r²SCAN+rVV10 gives Na4MgSi2Te6 [C2] a calculated energy gap of 2.19 eV. r2SCAN gives Y3CrSe6 [Pnnm] a Cr–Se nearest-neighbor distance of 2.48 angstrom and an Y–Se nearest-neighbor distance of 2.84 angstrom. r2SCAN gives La2Pt3Ga [Fmmm] a D(EF) with spin-orbit interaction of 0.57 per eV per atom. r²SCAN with spin–orbit coupling gives negative charge carriers (e⁻) in beta-Na2S2 [P63/mmc] a thermoelectric power (TEP) at 300 K with doping of 1e+18 per cubic centimetre of -422 μV K⁻¹, a thermoelectric power (TEP) at 300 K with doping of 1e+19 per cubic centimetre of -230 μV K⁻¹ and a thermoelectric power (TEP) at 300 K with doping of 1e+20 per cubic centimetre of -79 μV K⁻¹. MACE-MPA-0 (machine-learned potential) predicts that a neutral Ca-site vacancy (VCa) in CaPb2Te3 [P-3m1] (relative to the pure elements, supercell of 24 atoms) has a formation energy of 4.06 eV. an independent-particle absorption spectrum (r²SCAN, shifted to HSE06's gap) gives BaAl(BO3)F2 [P-62c] a calculated absorption onset offset E_onset − Eg of 0.66 eV, a birefringence Δn at 589 nm of 0.032 and a n(589 nm) of 1.63. PBEsol predicts that BaLi3 [Pmmm] has a Poisson's ratio (Voigt–Reuss–Hill average) of 0.211, an aggregate compressional wave velocity VP of 3.139 km/s, a S-wave velocity of the polycrystalline material of 1.899 km/s and a Debye temperature from elastic constants of 201.5 K. r²SCAN+rVV10 predicts that melt-quenched amorphous Zr-Hf-O (cation ratio Zr:Hf = 80:20) (remark: a learned potential made the glass) has a specific heat capacity in the harmonic approximation at 500 K of 0.476 J/(g K) and a specific heat capacity in the harmonic approximation at 600 K of 0.491 J/(g K). r²SCAN, from the optical spectrum gives Mn2Fe3Si [I41/amd] a ħω_p (Drude) of 2.17 eV. r2SCAN predicts that η-Ti3NiAl2O has an atomic volume of 12.9 Å³/atom. When Ti3NiAl2O (Fd-3m) is measured, the volume is 13.16 Å³/atom (diffraction). r²SCAN+rVV10 gives K2AgPbBr6 [P21/c] a plasma frequency of 1.80 eV, a root-mean-square Fermi velocity of 4.25 ×10⁵ m/s, a λ × ρ0 of 66.1 ×10⁻¹⁶ Ω m², a smallest principal plasma frequency of 1.58 eV, a maximum plasma frequency of 2.01 eV and a ρ × λ (best axis) of 58.4 ×10⁻¹⁶ Ω m². r²SCAN+rVV10 predicts that amorphous Hf79Ti12Zr9 oxide (remark: a learned potential made the glass) has a material density of 8.632 g/cm3, a modulus of elasticity of 152.156 GPa, a mean cationic coordination number ⟨CN⟩ of 6.372, a mean bond length ⟨d⟩ of 2.092 angstrom and a ΔE_form of -3.671 eV atom⁻¹. r2SCAN gives Cu2Nb3Se6 [Cmc21] a mean Bader charge on copper atoms of 0.43 e, a mean Bader charge on niobium atoms of 1.40 e and a mean Bader charge on selenium atoms of -0.84 e. r2SCAN predicts that Ca2Pt4CuGe3 [P-4m2] has a principal EFG component Vzz at the Ca site of 1.09 ×10²¹ V/m², an EFG asymmetry parameter η at the Ca site of 0.08, a magnitude of e²qQ/h at the Ca site of 1.08 MHz, a highest NQR transition frequency for Ca of 0.231 MHz, a principal EFG component Vzz at the Cu site of -0.17 ×10²¹ V/m² and an EFG asymmetry parameter η at the Cu site of 0.00. HSE06 gives Fe on Mg's site in Mg3MoN4 [Pmn21] (site 4b at 0.25 0.33 0.5) a (+1/0) level relative to the valence band maximum of 2.20 eV, a (+1/0) level's depth below the conduction band minimum of 2.06 eV, a (0/-1) level relative to the valence band maximum of 4.18 eV and a (0/-1) level's depth below the conduction band minimum of 0.07 eV. PBEsol gives Ag5Al4 [P-1] (under uniaxial strain of +0.75% in the [001] direction) an electronic density of states near the Fermi level (within about 0.2 eV) of 0.214 states/eV per atom, a strain energy Es of 0.342 meV per atom and a σ (uniaxial, tension positive) of 1.017 GPa.